Calculated properties

* YMnSi2 (Cmcm): r2SCAN modulus of elasticity in shear 79.1 GPa, Young's modulus E 195 GPa, Poisson ratio 0.23, calculated density 4.94 g/cm^3, bulk modulus B 120 GPa, universal anisotropy index A^U 0.36
* La2Y3Mg (P-1): r2SCAN elastic tensor component C24 1.3 GPa, elastic tensor component C25 -3.3 GPa, elastic tensor component C26 -1.7 GPa, elastic tensor component C34 -2.3 GPa, elastic tensor component C35 -0.6 GPa, elastic tensor component C36 4.6 GPa
* 10H-SiC (P3m1), +1% uniaxial strain parallel to [0001]: PBEsol min. optical phonon freq. at Γ (imag. as negative) 89.08 cm⁻¹, mean high-frequency relative permittivity 7.214, n_∞ (orientational average) 2.686, signed birefringence (n_ε − n_ω) 0.067; vs lab value: unstrained SiC (phase not stated): electronic permittivity 6.7 (approximate), size of the birefringence 0.043 (single crystal, at 589 nm); unstrained SiC (wurtzite, P63mc): refractive index 2.654
* ordered MoSe1.5S0.5(0001) surface (P-6m2), Se-terminated, with Mo, Se and S beneath, from the bulk band edges: HSE06 conduction band minimum below the vacuum level 4.72 eV
* Gd2S3-type Sc2O3: r2SCAN pressure coefficient of the highest-frequency mode 3.9 cm-1/GPa, mode Grüneisen parameter of the highest-frequency phonon 1.00, lowest mode gamma of vibrations at 50 cm-1 or higher 0.38, bulk modulus 175 GPa; vs lab value: Sc2O3 (Ia-3): bulk modulus 198 GPa (single crystal, equation of state)
* Li2PuZr2Se6 (C2/m): r2SCAN magnitude of the Pu spin magnetic moment with spin-orbit coupling 4.71 μ_B, magnitude of the Zr spin magnetic moment with spin-orbit coupling 0.20 μ_B
* LaAuGa2Al (Imm2): r2SCAN nearest-neighbour Au–Al distance 2.54 angstrom, nearest-neighbour Au–Ga distance 2.54 angstrom, nearest-neighbour La–Ga distance 3.23 angstrom
* CaNiAgGe2 (I-4m2): r2SCAN Ca-site V_zz 0.02 ×10²¹ V/m², Ni-site V_zz 0.31 ×10²¹ V/m², asymmetry parameter of the electric field gradient at Ni 0.00, Ni quadrupolar coupling constant C_Q (absolute value) 1.22 MHz, highest Ni NQR frequency 0.611 MHz, Ag-site V_zz 2.19 ×10²¹ V/m²